Computed values

DFT (PBEsol) run on CaSr2Bi2 (P-3m1) finished: bulk modulus = 30 GPa
PBE+D3(BJ)+SOC run on frankdicksonite (barium fluoride) finished: theoretical band gap = 6.8 eV; vs experimental value: band gap = 11.0 eV (cubic fluorite)
r2SCAN meta-GGA run on tricalcium uranate (Ca3UO6) (P21/c), temperature: 300 finished: lattice thermal conductivity in its best direction at 300 K by the Boltzmann equation in r2SCAN = 1.84 W/(m K), mean lattice thermal conductivity with one isotope of each element at 300 K by the Boltzmann equation in r2SCAN = 1.70 W/(m K), mean width of the phonons, as a share of their frequency, in r2SCAN at 300 K = 7.4 %, share of the lattice thermal conductivity that is tunnelling between modes in r2SCAN at 300 K = 36 %, share of the heat-carrying phonons' scattering that is by four-phonon collisions at 300 K by the Boltzmann equation in r2SCAN = 29 %, free path beyond which half of the heat is carried at 300 K by the Boltzmann equation in r2SCAN = 2.8 nm
DFT (PBEsol) run on ordered Si0.5Ge0.5 (P-3m1), +1.2% strain applied along the [0001] axis finished: volume = 21 Å³ per atom
r2SCAN meta-GGA run on Pb2CdTe3 (P-3m1) (remark: doubtful: it includes the strain energy of another functional's geometry) finished: formation energy = -0.5 eV per atom
PET-MAD-S 1.6+D3(BJ) (machine-learned potential) run on InGaS2 (R3m), sheet, 1 layer finished: cleavage energy = 0.3 J/m²
r2SCAN meta-GGA run on BaCuSi (P63/mmc) finished: formation energy = -0.3 eV per atom
PBEsol+DMFT at 600 K run on ScCr2Ga (Fm-3m), double counting: following, kelvin: 600 finished: magnetic ions' share of the states at the poorer edge of the gap by DMFT, taken as 0 if there is no gap or a wide band sets it = 0.0 %
r2SCAN meta-GGA run on Ba3CuNbN4 (P4/nmm), NSP calculation finished: volume = 20 Å³ per atom
r2SCAN meta-GGA run on KMnGaAs2 (I-4m2) finished: density = 4.37 g/cm³, energy above competing phases = 17 meV/atom, cohesive energy = 3.11 eV/atom
r2SCAN+D4 run on Bi2HgS4 (Fd-3m) finished: electron effective mass = 0.11 electron masses
HSE06 hybrid DFT run on half-Heusler ThRhSb finished: theoretical band gap = 1.2 eV
DFT (PBEsol) run on LiPGeO4 (I-4) finished: volume = 13 Å³ per atom
r2SCAN meta-GGA run on lithium tetrafluoroaluminate (LiAlF4) (C2221) finished: density = 2.78 g/cm³, cohesive energy = 5.08 eV/atom
r2SCAN+rVV10 run on CsAg3S2 (P-3m1) finished: density = 4.97 g/cm³, energy above competing phases = 21 meV/atom, cohesive energy = 3.23 eV/atom
HSE06 hybrid DFT run on HfTiO4 (Pnc2) finished: theoretical least direct gap = 4.86 eV
DFT (PBE) run on In2CS (R3m) finished: shear modulus (Hill average) = 28.55 GPa, Young's modulus (Hill average) = 74.70 GPa, elastic constant C11 = 126.0 GPa, elastic constant C12 = 55.49 GPa, elastic constant C13 = 29.14 GPa, elastic constant C33 = 110.3 GPa
r2SCAN meta-GGA run on Na2CaTiS4 (P2) finished: formation energy = -1.7 eV per atom
DFT (PBEsol) run on 2H-LiNbS2 (P63/mmc), at 12 GPa finished: volume = 14 Å³ per atom; vs experimental value: LiNbS2 (P63/mmc) at ambient pressure: volume = 15.49 Å³/atom (diffraction)
DFT (PBE) run on ordered Ge0.25Si0.75 (P3m1), biaxial ε∥ = -2%, (0001) plane finished: theoretical smallest direct gap = 0.891 eV
Boltzmann equation in r2SCAN+rVV10 run on TaOIBr (C2/m), temperature: 300 finished: mean lattice thermal conductivity at 300 K by the Boltzmann equation in r2SCAN = 10.47 W/(m K)
r2SCAN meta-GGA run on orthorhombic Nd2TiO5 finished: formation energy = -3.6 eV per atom
r2SCAN meta-GGA run on Ca2BN2I (C2/m) finished: volume = 22 Å³ per atom
MACE-MPA-0 (machine-learned potential) run on rock-salt scandium antimonide (Fm-3m), biaxial ε∥ = -0.5%, (110) plane finished: lowest optical phonon at the zone centre (negative if imaginary) = 196.2 cm⁻¹
r2SCAN meta-GGA run on Nd2TiO3S2 (Immm) (remark: 4f levels left out) finished: theoretical band gap = 0.9 eV
DFT (PBEsol) run on LaLuY2O6 (I-42m) (remark: doubtful) finished: hole mass (harmonic mean over directions) = 0.957 m_e
a learned potential, quasi-harmonic to first order, on a structure that the potential relaxed and DFT didn't run on Ni4BeB4 (Immm) finished: mean linear thermal expansion at 300 K by a learned potential = 9.3 10⁻⁶/K, mean linear thermal expansion from 300 to 1000 K by a learned potential = 11.1 10⁻⁶/K, mean Grüneisen parameter at 300 K by a learned potential = 1.62, thermal pressure coefficient at 300 K by a learned potential = 6.15 MPa/K, thermal expansion along a at 300 K by a learned potential = 9.9 10⁻⁶/K, thermal expansion along b at 300 K by a learned potential = 14.6 10⁻⁶/K
r2SCAN meta-GGA run on LiZn2 (I4/mmm) finished: formation energy = -0.1 eV per atom
r2SCAN meta-GGA run on GdAg2In (Fm-3m) finished: magnetic moment = 0.0 μB per atom
DFT (PBE) run on MgZn(TeO3)2 (R3) finished: volume = 18 Å³ per atom
DFT (PBE) run on KMnCr2Te3 (Pm) finished: density = 5.46 g/cm³, energy above competing phases = 24 meV/atom, cohesive energy = 3.25 eV/atom
HSE06@PBE run on thortveitite-type yttrium pyrosilicate(110) surface, thickness t = 5.4 Å finished: surface electron affinity = 2.1 eV